Calculated properties

DFT-r2SCAN gives tetragonal NdMnSi (P4/nmm) an energy above the hull (EAH) of 0.0 meV/atom and a mass per unit volume of 6.00 g/cm³.
r2SCAN+rVV10 gives orthorhombic Ba3PtSb2 (Pnma) an energy above the hull (EAH) of 25 meV/atom, a cohesive energy E_c of 4.24 eV/atom, a mass per unit volume of 6.64 g/cm³ and a ΔH_f (incl. SOC) of -1.163 eV/atom.
DFT-r2SCAN predicts that monoclinic Bi(TeO3)F (P2_1/m) has an energy above the hull (EAH) of 35 meV/atom, a cohesive energy E_c of 3.81 eV/atom, a mass per unit volume of 5.98 g/cm³ and a ΔH_f (incl. SOC) of -1.383 eV/atom.
r2SCAN+U gives triclinic Ni2As2O7 (P1) an energy above the hull (EAH) of 25 meV/atom and a mass per unit volume of 4.99 g/cm³.
DFT-r2SCAN predicts that tetragonal SrCa2AsN (P4/mmm) has an energy above the hull (EAH) of 32 meV/atom, a cohesive energy E_c of 3.92 eV/atom and a mass per unit volume of 3.71 g/cm³.
r2SCAN+rVV10 gives tetragonal RaClF (P4/nmm) an energy above the hull (EAH) of 0.0 meV/atom, a cohesive energy E_c of 4.91 eV/atom, a mass per unit volume of 6.23 g/cm³ and a ΔH_f (incl. SOC) of -3.619 eV/atom.
DFT-r2SCAN predicts that CaMoON2 (P1) has an energy above the hull (EAH) of 89 meV/atom, a cohesive energy E_c of 5.49 eV/atom and a mass per unit volume of 4.86 g/cm³.
DFT-r2SCAN predicts that SbOCl (P21/c) has an energy above the hull (EAH) of 0.0 meV/atom, a cohesive energy E_c of 3.52 eV/atom, a mass per unit volume of 4.17 g/cm³ and a ΔH_f (incl. SOC) of -1.277 eV/atom. As measured, it has a density of 4.31 g/cm³ (directly measured density) and a formation enthalpy of -374 kJ/mol (monoclinic).
r2SCAN+rVV10 predicts that monoclinic K2Y2PaSe6 (C2/m) has an energy above the hull (EAH) of 14 meV/atom, a cohesive energy E_c of 4.99 eV/atom, a mass per unit volume of 4.63 g/cm³ and a ΔH_f (incl. SOC) of -1.929 eV/atom.
r2SCAN+rVV10 predicts that monoclinic C16H12Cl2N2S3 (C2/c) has an energy above the hull (EAH) of 303 meV/atom, a cohesive energy E_c of 4.91 eV/atom and a mass per unit volume of 1.61 g/cm³.
DFT-r2SCAN predicts that monoclinic K2Zn(SeO4)2·6H2O (P2_1/c) has an energy above the hull (EAH) of 0.0 meV/atom, a cohesive energy E_c of 3.63 eV/atom and a mass per unit volume of 2.60 g/cm³.
DFT-r2SCAN predicts that SrLa7Cu3ZnO16 (P1) has an energy above the hull (EAH) of 25 meV/atom, a cohesive energy E_c of 5.95 eV/atom and a mass per unit volume of 6.89 g/cm³.
r2SCAN+rVV10 gives tetragonal Rb2YbMgAs2 (P-4m2) an energy above the hull (EAH) of 5 meV/atom, a cohesive energy E_c of 2.91 eV/atom, a mass per unit volume of 4.66 g/cm³ and a ΔH_f (incl. SOC) of -0.925 eV/atom.
r2SCAN+rVV10 gives cubic BaO (Pm-3n) an energy above the hull (EAH) of 227 meV/atom, a cohesive energy E_c of 5.14 eV/atom and a mass per unit volume of 3.96 g/cm³. As measured, BaO (Fm-3m) has a cohesive energy of 5.04 eV per atom (with the zero-point motion left in, extrapolated to 0 K, from enthalpies of formation and atomisation). As measured, BaO (rock salt, Fm-3m) has a density of 5.992 g/cm³ (298 K, X-ray density).
r2SCAN+rVV10 gives monoclinic BaAgAuGeSe4 (C2) an energy above the hull (EAH) of 9 meV/atom, a cohesive energy E_c of 3.81 eV/atom, a mass per unit volume of 6.39 g/cm³ and a ΔH_f (incl. SOC) of -0.797 eV/atom.
r2SCAN+U gives tetragonal Li6FeO4 (P4_2/nmc) an energy above the hull (EAH) of 37 meV/atom and a mass per unit volume of 2.70 g/cm³.
DFT-r2SCAN predicts that Li3Ca2TaO6 (C2/m) has an energy above the hull (EAH) of 40 meV/atom, a cohesive energy E_c of 5.67 eV/atom, a mass per unit volume of 4.57 g/cm³ and a ΔH_f (incl. SOC) of -2.839 eV/atom.
r2SCAN+U gives monoclinic K5UO5 (C2/m) an energy above the hull (EAH) of 26 meV/atom and a mass per unit volume of 4.05 g/cm³.
r2SCAN+U gives monoclinic Fe3O4F2 (C2/m) an energy above the hull (EAH) of 97 meV/atom and a mass per unit volume of 4.68 g/cm³.
r2SCAN+rVV10 gives trigonal Sc3SeBr7 (P3m1) an energy above the hull (EAH) of 19 meV/atom, a cohesive energy E_c of 4.28 eV/atom and a mass per unit volume of 4.07 g/cm³.
DFT-r2SCAN gives tetragonal Ba2AgCuTe2F2 (P-4m2) an energy above the hull (EAH) of 22 meV/atom, a cohesive energy E_c of 4.29 eV/atom, a mass per unit volume of 6.36 g/cm³ and a ΔH_f (incl. SOC) of -2.142 eV/atom.
DFT-r2SCAN gives parakeldyshite (Na2ZrSi2O7) (P-1) an energy above the hull (EAH) of 0.0 meV/atom, a cohesive energy E_c of 6.09 eV/atom and a mass per unit volume of 3.40 g/cm³. When it is measured, the density is 3.39 g/cm³ (parakeldyshite, measured specific gravity).
r2SCAN+rVV10 predicts that triclinic C15H6BrF4N (P-1) has an energy above the hull (EAH) of 368 meV/atom, a cohesive energy E_c of 5.37 eV/atom and a mass per unit volume of 1.97 g/cm³.
DFT-r2SCAN gives Ca3Cu2Zn2As4 (P-3m1) an energy above the hull (EAH) of 0.0 meV/atom, a cohesive energy E_c of 3.47 eV/atom and a mass per unit volume of 5.05 g/cm³.
r2SCAN+rVV10 gives hexagonal RbK4AuP2 (P6_3/mmc) an energy above the hull (EAH) of 0.0 meV/atom, a cohesive energy E_c of 2.41 eV/atom, a mass per unit volume of 3.21 g/cm³ and a ΔH_f (incl. SOC) of -0.484 eV/atom.
DFT-r2SCAN gives trigonal Ho2O2(CN2) (P-3m1) (remark: 4f levels left out) an energy above the hull (EAH) of 0.0 meV/atom and a mass per unit volume of 7.00 g/cm³.
DFT-r2SCAN gives cubic KTaO3 (Pm-3m) an energy above the hull (EAH) of 0.0 meV/atom, a cohesive energy E_c of 6.39 eV/atom, a mass per unit volume of 7.00 g/cm³ and a ΔH_f (incl. SOC) of -2.924 eV/atom. In the lab, KTaO3 (Pm-3m) shows a density of 7.015 g/cm³ (cubic, single crystal) and a formation enthalpy of -1408 kJ/mol (perovskite, powder, calorimetry).
DFT-r2SCAN predicts that monoclinic CaIrVO6 (C2/c) has an energy above the hull (EAH) of 123 meV/atom, a cohesive energy E_c of 5.47 eV/atom, a mass per unit volume of 5.68 g/cm³ and a ΔH_f (incl. SOC) of -2.046 eV/atom.
DFT-r2SCAN predicts that monoclinic Sr3ZnRu2O9 (P2_1/c) has an energy above the hull (EAH) of 0.0 meV/atom, a cohesive energy E_c of 5.14 eV/atom and a mass per unit volume of 6.11 g/cm³.
r2SCAN+U predicts that rhombohedral NpPuO4 (R-3m) has an energy above the hull (EAH) of 0.0 meV/atom and a mass per unit volume of 11.36 g/cm³.
r2SCAN+rVV10 gives monoclinic Na3CeY2Se6 (C2/m) an energy above the hull (EAH) of 4 meV/atom, a cohesive energy E_c of 4.70 eV/atom and a mass per unit volume of 4.60 g/cm³.
DFT-r2SCAN predicts that rhombohedral NdSb5O12 (R-3m) (remark: 4f levels left out) has an energy above the hull (EAH) of 0.0 meV/atom, a mass per unit volume of 6.27 g/cm³ and a ΔH_f (incl. SOC) of -1.847 eV/atom.